Ti4GeN2 [Cmcm] by PBEsol+DMFT at 600 K with a fixed double counting, paramagnetic => DMFT spectral gap in the paramagnetic state 0.0 eV, ratio of the DMFT effective mass to the band mass 1.19, γ_DMFT per f.u. 9.3 mJ/(mol K²), largest instantaneous local magnetic moment along one axis from DMFT 1.55 μB, largest persistent on-site moment along one axis in the paramagnetic DMFT solution 0.12 μB
monoclinic BaCuB2O5 [C2, monoclinic], double counting: fixed, bands: r2scan, kelvin: 600 by r2SCAN+DMFT at 600 K with a fixed double counting, paramagnetic => DMFT spectral gap in the paramagnetic state 3.0 eV, largest persistent on-site moment along one axis in the paramagnetic DMFT solution 0.81 μB, largest instantaneous local magnetic moment along one axis from DMFT 0.91 μB
trigonal diiron silicide [P-3m1, trigonal] by r2SCAN+DMFT at 600 K with a fixed double counting, paramagnetic => DMFT spectral gap in the paramagnetic state 0.0 eV, largest instantaneous local magnetic moment along one axis from DMFT 2.49 μB
MnVO3-I, double counting: following, bands: pbesol, kelvin: 600 by PBEsol+DMFT at 600 K, paramagnetic => DMFT spectral gap in the paramagnetic state 0.6 eV, largest persistent on-site moment along one axis in the paramagnetic DMFT solution 4.79 μB, largest instantaneous local magnetic moment along one axis from DMFT 4.81 μB
rhombohedral intermetallic Ta4Mo2Fe7 [R-3m, rhombohedral], double counting: fixed, bands: pbesol, kelvin: 600 by PBEsol+DMFT at 600 K with a fixed double counting, paramagnetic => DMFT spectral gap in the paramagnetic state 0.0 eV, ratio of the DMFT effective mass to the band mass 1.86, γ_DMFT per f.u. 101.4 mJ/(mol K²), largest persistent on-site moment along one axis in the paramagnetic DMFT solution 0.81 μB, largest instantaneous local magnetic moment along one axis from DMFT 2.00 μB
L10 CoPd, double counting: fixed, kelvin: 600 by PBEsol+DMFT at 600 K with a fixed double counting, paramagnetic => DMFT spectral gap in the paramagnetic state 0.0 eV, largest persistent on-site moment along one axis in the paramagnetic DMFT solution 1.80 μB, largest instantaneous local magnetic moment along one axis from DMFT 1.96 μB [experiment: Pd0.5Co0.5 (alloy): band gap = 0 eV (metallic, no gap)]
monoclinic zirconium niobium manganese boride (ZrNbMn2B8) [P2/m, monoclinic], double counting: fixed, bands: r2scan, kelvin: 600 by r2SCAN+DMFT at 600 K with a fixed double counting, paramagnetic => DMFT spectral gap in the paramagnetic state 0.0 eV, ratio of the DMFT effective mass to the band mass 1.29, γ_DMFT per f.u. 16.3 mJ/(mol K²), DMFT local moment m_loc on long timescales 0.33 μB, largest instantaneous local magnetic moment along one axis from DMFT 1.87 μB
hexagonal chromium gallium carbide (Cr2Ga2C) [P63/mmc, hexagonal], double counting: fixed, bands: r2scan, kelvin: 600 by r2SCAN+DMFT at 600 K with a fixed double counting, paramagnetic => DMFT spectral gap in the paramagnetic state 0.0 eV, ratio of the DMFT effective mass to the band mass 1.32, γ_DMFT per f.u. 9.6 mJ/(mol K²), largest persistent on-site moment along one axis in the paramagnetic DMFT solution 0.29 μB, largest instantaneous local magnetic moment along one axis from DMFT 1.95 μB
cubic intermetallic FePdAl2 [Fm-3m, cubic], double counting: fixed, bands: pbesol, kelvin: 600 by PBEsol+DMFT at 600 K with a fixed double counting, paramagnetic => DMFT spectral gap in the paramagnetic state 0.0 eV, ratio of the DMFT effective mass to the band mass 1.96, γ_DMFT per f.u. 10.0 mJ/(mol K²), largest persistent on-site moment along one axis in the paramagnetic DMFT solution 0.59 μB, largest instantaneous local magnetic moment along one axis from DMFT 1.70 μB
NiPd6Sn [Fm-3m], double counting: fixed, bands: pbesol, kelvin: 600 by PBEsol+DMFT at 600 K with a fixed double counting, paramagnetic => DMFT spectral gap in the paramagnetic state 0.0 eV, largest persistent on-site moment along one axis in the paramagnetic DMFT solution 0.70 μB, largest instantaneous local magnetic moment along one axis from DMFT 1.07 μB
cubic intermetallic MoCrGa8 [Pm-3m, cubic], double counting: fixed, bands: pbesol, kelvin: 600 by PBEsol+DMFT at 600 K with a fixed double counting, paramagnetic => DMFT spectral gap in the paramagnetic state 0.0 eV, ratio of the DMFT effective mass to the band mass 1.11, γ_DMFT per f.u. 1.9 mJ/(mol K²), DMFT local moment m_loc on long timescales 0.12 μB, instantaneous local moment from dynamical mean-field theory 1.92 μB
cubic intermetallic TiTaCo6 [Fm-3m, cubic], double counting: fixed, bands: pbesol, kelvin: 600 by PBEsol+DMFT at 600 K with a fixed double counting, paramagnetic => DMFT spectral gap in the paramagnetic state 0.0 eV, ratio of the DMFT effective mass to the band mass 1.54, γ_DMFT per f.u. 34.3 mJ/(mol K²), largest persistent on-site moment along one axis in the paramagnetic DMFT solution 0.29 μB, largest instantaneous local magnetic moment along one axis from DMFT 1.60 μB
cubic indium vanadium telluride (InV4Te8) [F-43m, cubic] by r2SCAN+DMFT at 600 K with a fixed double counting, paramagnetic => DMFT spectral gap in the paramagnetic state 0.0 eV, instantaneous local moment from dynamical mean-field theory 2.375 μB, DMFT local moment m_loc on long timescales 1.68 μB
orthorhombic titanium manganese silicide (TiMnSi) [Pnma, orthorhombic], double counting: fixed, bands: pbesol, kelvin: 600 by PBEsol+DMFT at 600 K with a fixed double counting, paramagnetic => DMFT spectral gap in the paramagnetic state 0.0 eV, largest persistent on-site moment along one axis in the paramagnetic DMFT solution 1.70 μB, largest instantaneous local magnetic moment along one axis from DMFT 2.52 μB
monoclinic manganese disulfide [P21/m, monoclinic], double counting: fixed, bands: r2scan, kelvin: 600 by r2SCAN+DMFT at 600 K with a fixed double counting, paramagnetic => DMFT spectral gap in the paramagnetic state 0.0 eV, largest persistent on-site moment along one axis in the paramagnetic DMFT solution 1.40 μB, largest instantaneous local magnetic moment along one axis from DMFT 2.27 μB [experiment: MnS2 (Pa-3): band gap = 2.0 eV (approximate value quoted from Zhou et al.)]